First-principles data

Compound & Symmetry & Functional & Remark & Enthalpy of formation [eV per atom] & measured \\
\hline
Pd5Se8 & F-43m & r²SCAN & - & -0.30 & - \\
MnFe3In4 & P4/mmm & optPBE-vdW & - & 0.33 & - \\
Fe3Pt2Ni5 & P3m1 & r²SCAN & doubtful: it includes the strain energy of another functional's geometry & 0.02 & - \\
Pt3ZrS5Te3 & P3m1 & MACE-MPA-0 (machine-learned potential) & doubtful: it includes the strain energy of another functional's geometry & -0.51 & - \\
D022 NbAl3 & I4/mmm & RPA@r²SCAN & - & -0.46 & - \\
Rb3Nb(O2)4 & I-42m & r²SCAN & - & -1.53 & - \\
Hf3N4 & C2/m & PBEsol & - & -1.84 & - \\
Na4Bi3InS8 & R-3m & r²SCAN & - & -0.92 & - \\
YPt9In2 & P4/mmm & r²SCAN & - & -0.64 & - \\
Sr2IrTaO6 & I4/m & r²SCAN & - & -2.69 & - \\
γ-MnO2 & C2/m & r²SCAN+U & - & -1.83 & MnO2 (Braunstein): formation enthalpy -520 kJ/mol (298 K) \\
RbLiTeS3 & Cmcm & r²SCAN+rVV10 & - & -0.79 & - \\
demicheleite-(Cl) (BiSCl) & Pnma & PBE0 & it relaxed far from the starting structure & -0.69 & formation enthalpy -208 kJ/mol (at 298 K, from decomposition pressures) \\
ZrSnS4 & P21 & PBEsol & - & -0.90 & - \\
V3GeO8 & Immm & r²SCAN & - & -2.45 & - \\
Zr3Ru2Pt & P4/mmm & PBEsol & - & -0.71 & - \\
Sr2Cu3 & Cmcm & r²SCAN & - & -0.03 & - \\
Na4La3YTe8 & R-3m & r²SCAN+rVV10 & - & -1.62 & - \\
Cu3InSb2 & I4/mmm & PBEsol & - & 0.16 & - \\
CdZn3Te4 & P-43m & r²SCAN+rVV10 & - & -0.52 & - \\
MnPt2Al4 & R-3m & r²SCAN+rVV10 & - & -0.86 & - \\
Mg2PdAl3 & R-3m & r²SCAN & - & -0.37 & - \\
Mg2Cd3S4Te & R3m & MACE-MPA-0 (machine-learned potential) & - & -0.82 & - \\
Tl4GeSe4 & P-421c & HSE06 & - & -0.43 & - \\
ZrTaPt & P4/nmm & PET-OMat-S (machine-learned potential) & - & -0.49 & - \\
Zn4SiGe3As8 & C2 & PET-OMAD-S (machine-learned potential) & - & -0.10 & - \\
Ba2SnOF6 & Cc & r²SCAN & - & -3.51 & - \\
CoSbS & Pca21 & HSE06 & - & -0.36 & - \\
Zn2ScNO2 & Cmc21 & PBEsol & - & -1.65 & - \\
Li2Ga2S3Te & C2 & SevenNet-0 (machine-learned potential) & - & -0.91 & - \\
Cd2SiS4 & Fddd & r²SCAN & - & -0.73 & - \\
K2MnHfSe4 & P2/m & r²SCAN+rVV10 & - & -1.40 & - \\